{"formula": "Zr6RuSn2", "sg": "P-62m, no. 189", "xc": "r2SCAN", "Zr 4d partial density of states at the Fermi level per eV per Zr atom": 1.25, "Ru 4d partial density of states at the Fermi level per eV per Ru atom": 0.72, "Sn 5s partial density of states at the Fermi level per eV per Sn atom": 0.012, "Sn 5p partial density of states at the Fermi level per eV per Sn atom": 0.24}
{"formula": "Tl2PbZrSe4", "sg": "C2/c, no. 15", "xc": "r²SCAN + spin-orbit coupling", "remark": "The undoped crystal's own electrons and holes change the coefficient by 10 μV/K or more up to 10¹⁸ per cm³ at 900 K, and the second set's often at heavier doping and lower temperature too. Those values hang on the gap, and on giving electrons and holes the same relaxation time. r2SCAN usually makes a gap too narrow. HSE06 gives these bands a gap of 0.82 eV", "intrinsic σ/τ at 300 K [×10¹⁸ per Ω m s]": 3.9e-06, "intrinsic σ/τ at 600 K [×10¹⁸ per Ω m s]": 0.0052, "intrinsic σ/τ at 900 K [×10¹⁸ per Ω m s]": 0.075}
{"formula": "Ca3O2", "sg": "P-3", "xc": "r2SCAN", "atomic volume [Å^3/atom]": 19.3}
{"formula": "C8H9N3", "sg": "P2_1/c, no. 14", "xc": "r²SCAN + spin-orbit coupling", "energy separation of the spin-split valence bands [meV]": 0.00, "spin-splitting parameter α of the valence band [eV Å]": 0.00, "energy separation of the spin-split conduction bands [meV]": 0.00, "SOC-induced spin-splitting parameter α (conduction band) [eV Å]": 0.00}
{"formula": "Zn3WN4", "sg": "Pmn21", "xc": "a hybrid's calculation of manganese's light (HSE06 ΔSCF on r²SCAN+U's structure, scaled to measurement)", "luminescence energy of divalent manganese [eV]": 2.045}
{"formula": "wurtzite GaN", "sg": "P63mc", "case": "Al on Ga's site next to Zn on Ga's site", "xc": "HSE06", "complex binding energy (> 0 is attractive) for Fermi level at the valence band maximum [eV]": 0.01, "complex binding energy (> 0 is attractive) for Fermi level in the middle of the gap [eV]": 0.03, "complex binding energy (> 0 is attractive) for Fermi level at the conduction band minimum [eV]": 0.03, "complex binding energy (> 0 is attractive) for neutral pair from neutral constituents [eV]": 0.01}
{"formula": "Bi3GaS6", "sg": "Cmc2_1, no. 36", "case": "substitutional promethium on the bismuth site, 8b lattice site, (x, y, z) = (0.19, 0.4, 0.07), growth limit where this defect forms most easily", "xc": "r²SCAN+rVV10 with HSE06 band edges", "remark": "further charges may be stable; Its formation energy is below zero at every Fermi level, so either the crystal takes up this defect in bulk, or a competing phase that would limit it isn't listed", "defect formation energy at mid-gap [eV]": -0.16}
{"formula": "Ti2Ir2BiAs", "sg": "Pm", "case": "C on As's site, site 1a at 0.99 0 0.51", "xc": "r²SCAN with HSE06 band edges", "remark": "further charges may be stable", "PL band width W(300 K) for electron capture by the 0 state [eV]": 0.32}
{"formula": "Si5GeSn4", "sg": "I-4m2, no. 119", "case": "8 GPa", "xc": "PBEsol0+SOC", "atomic volume [Å^3/atom]": 23.1}
{"formula": "Y2CrB6", "sg": "Pbam, no. 55", "case": "(100)-oriented surface", "xc": "r2SCAN", "electron work function [eV]": 3.83}
{"formula": "BaAuIn", "sg": "P-6m2, no. 187", "xc": "r2SCAN", "formation energy per atom [eV per atom]": -0.69}
{"formula": "Cs3RbCr2Br9", "sg": "P-3m1", "xc": "r²SCAN+U+rVV10", "CBM effective mass [m₀]": 1.10}
{"formula": "Cr5Te6", "sg": "P-31c, no. 163", "xc": "r2SCAN", "calculated VBM–CBM gap [eV]": 0.00}
{"formula": "RbSrHgBi", "sg": "F-43m, no. 216", "xc": "r²SCAN+rVV10", "minimum Rb–Bi interatomic distance [Å]": 3.58, "minimum Rb–Hg interatomic distance [Å]": 3.58, "minimum Sr–Hg interatomic distance [Å]": 3.58}
{"formula": "LaScS2", "sg": "R-3m, no. 166", "case": "lattice parameters set to LaYS2 values", "xc": "PBEsol", "ρ(300 K) [micro-ohm cm]": 27.0}
{"formula": "DyAuAl", "sg": "Pnma", "xc": "r2SCAN", "ε″ (interband, 0.5 eV)": 52, "ε″ (interband, 0.75 eV)": 35, "ε″ (interband, 1 eV)": 35, "ε″ (interband, 1.25 eV)": 30, "ε″ (interband, 1.5 eV)": 22, "ε″ (interband, 2 eV)": 16}